Calculated properties

We ran r2SCAN+rVV10 on Co(0001) on LaPO4(001) (monazite structure) (remark: this method failed a lab check: a work of adhesion's change between two substrates) and found that its work of separation is 0.88 J/m², its work of adhesion (at most twice the metal's surface energy) is 0.88 J/m² and its contact angle is 131 degrees.
We ran r2SCAN on ScFeCo$_4$ (F$\bar{4}$3m) and found that its magnetisation is 1.37 T and its spin polarisation at Fermi level is -75 %.
We ran r2SCAN on Ba3ZnIr2O9 (P63/mmc) and found that its energy above hull is 9 meV/atom, its cohesive energy is 5.10 eV/atom, its density is 8.16 g/cm³ and its formation energy with spin-orbit coupling is -1.945 eV/atom.
When CaPb2As2 (R-3m) is calculated with r2SCAN+rVV10, the field gradient Vzz (As) is -3.78 ×10²¹ V/m², the field gradient's asymmetry (As) is 0.00, the quadrupole coupling size (As) is 28.4 MHz and the highest NQR line (As) is 14.2 MHz.
We ran r2SCAN shifted to the HSE06 gap on SrHoCuS$_3$ (Cmcm) and found that its refractive index at 589 nm (along a) is 2.58, its refractive index at 589 nm (along b) is 2.49 and its refractive index at 589 nm (along c) is 2.57.
When Pb$_3$Pa$_2$Se$_8$ (C2/m) is calculated with r2SCAN+rVV10, the field gradient Vzz (Pa) is 21.8 ×10²¹ V/m² and the field gradient's asymmetry (Pa) is 0.96.
When Ba$_2$PdO$_3$ (Immm) is calculated with HSE06+SOC, the undoped conductivity over relaxation time (a, 900 K) is 0.00012 ×10¹⁸ per Ω m s, the undoped conductivity over relaxation time (b, 900 K) is 0.0012 ×10¹⁸ per Ω m s and the undoped conductivity over relaxation time (c, 900 K) is 4.6e-05 ×10¹⁸ per Ω m s.
When Ca$_2$ZrVO$_6$ (C2/m) is calculated with r2SCAN+U, the elastic constant (C46) is -8.0 GPa.
When BaMgPtAl (R3m) is calculated with r2SCAN, the reflectance (450 nm) is 30 %, the reflectance (550 nm) is 58 %, the reflectance (633 nm) is 63 % and the reflectance (650 nm) is 63 %.
We ran PBEsol on orthorhombic Ni$_2$Si (-1% [010] uniaxial strain) and found that its density of states within about 0.4 eV of the Fermi level is 0.410 states/eV per atom, its energy relative to the unstrained cell is 0.747 meV/atom and its uniaxial stress, positive in tension is -2.403 GPa.
When TiMo$_7$ (Im$\bar{3}$m) is calculated with r2SCAN-L, the volume is 15.8 Å³ per atom.
When CsBeVTe$_3$ (P2$_1$/m) is calculated with r2SCAN+rVV10 shifted to the HSE06 gap, the refractive index at 589 nm (at 51° from a) is 2.94, the refractive index at 589 nm (along b) is 3.07 and the refractive index at 589 nm (at 24° from c) is 3.00.
We ran LDA on CaGeCl4 (C2/m) (remark: without LO-TO splitting) and found that its highest zone-center phonon frequency is 273 cm⁻¹.
We ran HSE06 on a (001)-cut slab of CuBiO$_3$ (thickness t ≈ 13 Å (ordered-cell indices)) and found that its calculated smallest direct gap is 1.938 eV.
Experimentally, unstrained CaMg2Bi2 (P-3m1) has a volume of 29.57 Å³/atom (173 K, diffraction). We ran PET-OMAD-S (machine-learned potential) on CaMg$_2$Bi$_2$ (P$\bar{3}$m1) (-1.5% (0001) biaxial strain) and found that its volume is 28.9 Å³ per atom.
We ran r2SCAN+rVV10 on Au$_2$HfTe$_3$ (P2$_1$/m) and found that its plasma frequency is 0.88 eV, its rms Fermi velocity is 2.51 ×10⁵ m/s, its resistivity times mean free path is 181 ×10⁻¹⁶ Ω m², its lowest plasma frequency is 0.56 eV, its highest plasma frequency is 1.22 eV and its resistivity times mean free path along best axis is 99.1 ×10⁻¹⁶ Ω m².